Computed values

HfZrTiRuN4 [P2/m], +3% biaxial strain in the (001) plane by PBEsol → density of states within about 0.2 eV of the Fermi energy 0.729 states/eV per atom, E_strain 22.19 meV atom⁻¹, average in-plane stress (tensile positive) 11.40 GPa
Co2Pd6Ni [Fmmm], (001) surface, 11.4 Å film by PBEsol → density of states within about 0.2 eV of the Fermi energy 1.282 states/eV per atom, electron spin polarization in an energy window around EF -70.88 %, largest on-site spin moment 2.204 μB
Ba2ScO4 [I4/mmm] by r2SCAN (remark: doubtful: two programs disagree under PBEsol) → density of states within about 0.2 eV of the Fermi energy 1.154 states/eV per atom
BaZnGa3 [I-4m2] by r2SCAN → density of states within about 0.2 eV of the Fermi energy 0.332 states/eV per atom, orientationally averaged unscreened plasma frequency 4.965 eV, unscreened plasma energy in the basal plane 5.245 eV, free-carrier plasma energy in the c direction 4.352 eV, orientation-averaged ρλ product 16.18 10⁻¹⁶ Ω m², ab-plane ρ × λ 14.52 10⁻¹⁶ Ω m²
ZnLa3O [Pm-3m] by HSE12s (remark: doubtful) → density of states within about 0.2 eV of the Fermi energy 0.583 states/eV per atom
BaPd2Cd [Pmmn] by TM → density of states within about 0.2 eV of the Fermi energy 0.409 states/eV per atom
Ni3P2 [P-4m2] by LDA → density of states within about 0.2 eV of the Fermi energy 0.735 states/eV per atom
SbB3P2As2 [P3m1] by rMS-RPBEl → density of states within about 0.2 eV of the Fermi energy 0.116 states/eV per atom
Zr2Ti2IrCu [P4/mmm] by AM05 → density of states within about 0.2 eV of the Fermi energy 0.602 states/eV per atom
TiAl3-type Pd3In [I4/mmm], +2.25% uniaxial deformation along [110] by MVS → density of states within about 0.2 eV of the Fermi energy 0.341 states/eV per atom, avg. Fermi velocity vF 7.633 10⁵ m/s
Hf3MoC4 [Pm-3m] by r2SCAN → density of states within about 0.2 eV of the Fermi energy 0.329 states/eV per atom, arithmetic mean of the Voigt and Reuss shear moduli 197.6 GPa, Hill-averaged Young's modulus 477.8 GPa, C11 557.6 GPa, C12 131.8 GPa, C44 188.0 GPa
Co2NbSi2 [I4/mmm], constrained to the Co2HfSi2 lattice by HSE06 → density of states within about 0.2 eV of the Fermi energy 0.356 states/eV per atom
TiB [Cmcm], (100) surface, 9.8 Å film by HSEsol → density of states within about 0.2 eV of the Fermi energy 0.313 states/eV per atom
Al2RuPd [Fm-3m], constrained to the Hf2RuPd lattice by WC → density of states within about 0.2 eV of the Fermi energy 0.523 states/eV per atom
RuPtAg2Al4 [P4mm] by vdW-DF-cx → density of states within about 0.2 eV of the Fermi energy 0.214 states/eV per atom
ordered NbW0.8Mo0.2 [P4/mmm], (110) surface, 6.8 Å slab by r2SCAN (remark: doubtful) → density of states within about 0.2 eV of the Fermi energy 0.950 states/eV per atom
TiAu6Sn [C2/m], (001) biaxial strain, ε = +2.25% by PBEsol → density of states within about 0.2 eV of the Fermi energy 0.522 states/eV per atom, E_strain 6.572 meV atom⁻¹, average in-plane stress (tensile positive) 2.599 GPa
Rb3RhO4 [I4/mmm] by PBEsol+SOC → density of states within about 0.2 eV of the Fermi energy 0.554 states/eV per atom, largest on-site spin moment 0.880 μB, max. abs. orbital moment on a single atom 0.009 μB
MgIr2Ga [P4/mmm] by r2SCAN+rVV10 → density of states within about 0.2 eV of the Fermi energy 0.248 states/eV per atom, avg. Fermi velocity vF 9.634 10⁵ m/s
Zr3C [Immm] by PBEsol → density of states within about 0.2 eV of the Fermi energy 0.864 states/eV per atom, avg. Fermi velocity vF 2.784 10⁵ m/s, orientationally averaged unscreened plasma frequency 3.552 eV, orientation-averaged ρλ product 13.86 10⁻¹⁶ Ω m²
Sc2Ru3Al [Cmmm], (010) surface, 19.7 Å slab by optB88-vdW → density of states within about 0.2 eV of the Fermi energy 0.914 states/eV per atom
TaPt [Pmma], -2% uniaxial deformation along [001] by PBEsol → density of states within about 0.2 eV of the Fermi energy 0.795 states/eV per atom, avg. Fermi velocity vF 3.994 10⁵ m/s, E_strain 7.439 meV atom⁻¹, applied uniaxial stress (σ > 0 for tension) -7.606 GPa
SrMg2InSn [I4mm], under +5.4% shear between [110] and [001] by MS1 → density of states within about 0.2 eV of the Fermi energy 0.266 states/eV per atom, E_strain 8.256 meV atom⁻¹, tangential stress 1.716 GPa
MgCu2Zn4 [I4/mmm] by r2SCAN → density of states within about 0.2 eV of the Fermi energy 0.295 states/eV per atom
SrCaAuAl [Amm2] by v2-sregTM → density of states within about 0.2 eV of the Fermi energy 0.848 states/eV per atom, avg. Fermi velocity vF 4.150 10⁵ m/s
V5RhGa2 [P-4m2] by LDA → density of states within about 0.2 eV of the Fermi energy 0.702 states/eV per atom
ordered IrGa0.2Al0.8 [P4/mmm], under +3% shear between [110] and [001] by r2SCAN → density of states within about 0.2 eV of the Fermi energy 0.272 states/eV per atom, E_strain 4.906 meV atom⁻¹, tangential stress 3.879 GPa
Co [Fm-3m], -3% uniaxial strain along [001] by LDA → density of states within about 0.2 eV of the Fermi energy 1.352 states/eV per atom, avg. Fermi velocity vF 3.299 10⁵ m/s, electron spin polarization in an energy window around EF -43.60 %, largest on-site spin moment 1.473 μB, E_strain 6.264 meV atom⁻¹, applied uniaxial stress (σ > 0 for tension) -5.962 GPa [experiment: Co (cubic close-packed (fcc), nanocrystalline, Fm-3m): ordered moment 1.8 μB (film, 21.6 nm, for Co, 300 K, SQUID magnetometry)]
ZrMoWN3 [Imm2], constrained to the ZrMoCrN3 lattice by HSE06 → density of states within about 0.2 eV of the Fermi energy 0.352 states/eV per atom
TiCuAl5 [P4/mmm] by OFR2 → density of states within about 0.2 eV of the Fermi energy 0.582 states/eV per atom
Ga4AlN2As3 [R3m], under biaxial strain of +1% in the (0001) plane, other dimensions fixed by PBEsol → density of states within about 0.2 eV of the Fermi energy 0.117 states/eV per atom, E_strain 2.142 meV atom⁻¹, average in-plane stress (tensile positive) 1.875 GPa
Ge4SiC [P3m1] by HSE06 → density of states within about 0.2 eV of the Fermi energy 0.063 states/eV per atom